MgLi2SiO4 in I-4 | PBEsol | V/N: 10 Å³ per atom; vs measured: MgLi2SiO4 (P21/c): volume = 10.51 Å³/atom (diffraction)
Al4PAs3 in Cm | r2SCAN | lowest zone-centre optic mode frequency (negative when imaginary): 80.96 cm-1